Computed values

crystal & space group & case & theory & remark & result & lab value \\
\hline
Mg2GeO4 & Fd-3m & - & optB88-vdW & - & volume 10.4 Å³ per atom & volume 10.01 Å³/atom (diffraction) \\
La3Al2MoO9 & P-3m1 & - & r2SCAN+U & - & Curie Weiss temperature -82 K & - \\
BiBr2F & Immm & - & r2SCAN+rVV10 & - & electron mass (along a) 0.23 m_e; electron mass (along c) 1.4 m_e; electron mass (along b) 3.8 m_e & - \\
Ba$_{0.5}$Sr$_{0.5}$Sn$_{0.25}$Ge$_{0.75}$O$_3$–Ba$_{0.5}$Sr$_{0.5}$Sn$_{0.25}$Ti$_{0.75}$O$_3$ heterointerface, pseudomorphic on Ba$_{0.5}$Sr$_{0.5}$Sn$_{0.25}$Ge$_{0.75}$O$_3$(001) & - & - & a dielectric-dependent hybrid with spin–orbit coupling & this method failed a lab check: barrier for electrons & electron barrier from the first layer into the second 1.36 eV & - \\
O6 Pa1 Ta1 V1 & P-31c, no. 163 & - & r2SCAN+U & - & electrons per atom (filled shells, V 3d) 3.4; band centre from the valence band top (filled shells, V 3d) -0.63 eV; electrons per atom (filled shells, O 2p) 4.8; band centre from the valence band top (filled shells, O 2p) -4.35 eV & - \\
Ra$_2$CmOsO$_6$ & Fm-3m, no. 225 & - & r2SCAN & - & nearest neighbours (Os–O) 1.98 Å; nearest neighbours (Cm–O) 2.30 Å; nearest neighbours (Ra–O) 3.03 Å & - \\
F8 Mn1 Y2 & C2/m, no. 12 & at 300 kelvin & r2SCAN+U & - & frequency below which heat is carried in 100 nm grains (50%) 87 cm-1; frequency below which heat is carried in 100 nm grains (90%) 252 cm-1 & - \\
GdMnGe & Pnma & - & r2SCAN & - & quadrupole coupling size (Mn) 14.9 MHz; highest NQR line (Mn) 4.12 MHz; field gradient Vzz (Ge) 5.62 ×10²¹ V/m²; field gradient's asymmetry (Ge) 0.28; quadrupole coupling size (Ge) 26.6 MHz; highest NQR line (Ge) 4.41 MHz & - \\
Ba1 F6 Pb1 & R-3, no. 148 & - & r2SCAN & - & elastic constant (C15) 0.2 GPa & - \\
La2Au4Ge3Sb & P-4m2 & - & r2SCAN & - & electrons per atom (filled shells, Ge 4s) 1.6; band centre from the Fermi level (filled shells, Ge 4s) -8.65 eV; electrons per atom (filled shells, Ge 4p) 3.0; band centre from the Fermi level (filled shells, Ge 4p) -3.43 eV; electrons per atom (filled shells, Sb 5s) 1.7; band centre from the Fermi level (filled shells, Sb 5s) -9.70 eV & - \\
3R-MoSeS & - & - & r2SCAN+rVV10 & - & formation energy -0.87 eV per atom & - \\
Tl4CaMn3F12 & Im-3m & - & r2SCAN+U & - & magnetic moment 0.00 μB per atom & - \\